r2SCAN+rVV10 predicts that SrLa3SnSe3 [No. 221] has a crystallographic density Dx of 5.82 g/cc, a cohesive energy of 5.25 eV/atom and an electronic density of states at the Fermi level N(EF) of 0.32 per eV per atom.
r2SCAN+rVV10 predicts that Ca6GeBi2 [No. 189] has a crystallographic density Dx of 4.37 g/cc, an energy above the lowest-energy combination of other phases of 60 meV atom⁻¹, a cohesive energy of 3.30 eV/atom and an electronic density of states at the Fermi level N(EF) of 0.54 per eV per atom.
r2SCAN gives cubic caesium calcium bromide a crystallographic density Dx of 3.676 g/cc, a nearest-neighbor distance averaged over all atoms of 3.093 Å, a unit-cell parameter a of 5.712 Å and an average of the 6 shortest interatomic distances from the Ca site of 2.856 Å. Experiment gives it a = 5.69 Å. Experiment gives CsCaBr3 (Pm-3m) a density of 3.72 g/cm³ (Eu2+-doped).
r2SCAN+U gives LiVO2 [No. 156] a crystallographic density Dx of 3.84 g/cc and an energy above the lowest-energy combination of other phases of 40 meV atom⁻¹. In experiments on LiVO2 (R-3m), the density is 4.4 g/cm³.
r2SCAN predicts that La2CoReO6 [No. 14] has a crystallographic density Dx of 8.10 g/cc, an energy above the lowest-energy combination of other phases of 83 meV atom⁻¹ and a cohesive energy of 6.33 eV/atom.
r2SCAN gives Hf5Zr4C [No. 164] a crystallographic density Dx of 9.99 g/cc, a cohesive energy of 6.39 eV/atom and an electronic density of states at the Fermi level N(EF) of 0.99 per eV per atom.
r2SCAN predicts that La5Mg [No. 12] has a crystallographic density Dx of 5.78 g/cc, an energy above the lowest-energy combination of other phases of 32 meV atom⁻¹ and an electronic density of states at the Fermi level N(EF) of 1.40 per eV per atom.
r2SCAN+rVV10 predicts that Li3ZnInSi2 [R3m] has a crystallographic density Dx of 3.76 g/cc, an energy above the lowest-energy combination of other phases of 33 meV atom⁻¹ and a cohesive energy of 2.94 eV/atom.
PBE predicts that Ba3InN [Pm-3m] has a crystallographic density Dx of 5.13 g/cc, an energy above the lowest-energy combination of other phases of 79 meV atom⁻¹, a cohesive energy of 3.01 eV/atom and an electronic density of states at the Fermi level N(EF) of 1.37 per eV per atom.
r2SCAN gives Ca3RhO6 [No. 167] a crystallographic density Dx of 4.02 g/cc, an energy above the lowest-energy combination of other phases of 53 meV atom⁻¹ and a cohesive energy of 5.09 eV/atom.
r2SCAN predicts that Mn4Co3Ni2Al6 [I4/mmm] has a crystallographic density Dx of 6.08 g/cc, a cohesive energy of 4.29 eV/atom and an electronic density of states at the Fermi level N(EF) of 0.463 per eV per atom.
r2SCAN gives Tl2Te3 [Immm] a crystallographic density Dx of 7.45 g/cc, an energy above the lowest-energy combination of other phases of 9 meV atom⁻¹ and a cohesive energy of 2.42 eV/atom. Experiment gives Tl2Te3 (monoclinic, Cc) a density of 7.988 g/cm³ (X-ray density, X-ray diffraction).
r2SCAN gives ScCuSi [No. 187] a crystallographic density Dx of 4.85 g/cc, an energy above the lowest-energy combination of other phases of 41 meV atom⁻¹, a cohesive energy of 4.85 eV/atom and an electronic density of states at the Fermi level N(EF) of 0.28 per eV per atom. Measurements on ScCuSi (TiNiSi type, Pnma) find a density of 4.81 g/cm³ (X-ray density, X-ray diffraction).
PBE predicts that C15 ZrFe2 [Fd-3m] has a crystallographic density Dx of 7.76 g/cc, an energy above the lowest-energy combination of other phases of -105 meV atom⁻¹, a cohesive energy of 5.64 eV/atom and an electronic density of states at the Fermi level N(EF) of 0.71 per eV per atom. Experimentally, it has a density of 7614 kg/m³ (C15 Laves, polycrystal, X-ray density).
r2SCAN gives MoB2P4 [No. 160] a crystallographic density Dx of 4.21 g/cc, an energy above the lowest-energy combination of other phases of 41 meV atom⁻¹ and a cohesive energy of 4.98 eV/atom.
r2SCAN+D4 predicts that germanium phosphide [No. 107] has a crystallographic density Dx of 4.84 g/cc, an energy above the lowest-energy combination of other phases of 121 meV atom⁻¹ and an electronic density of states at the Fermi level N(EF) of 0.27 per eV per atom. When GeP (tetragonal high-pressure phase (distorted NaCl), quenched, I4mm) is measured, the density is 4.9 g/cm³ (X-ray density).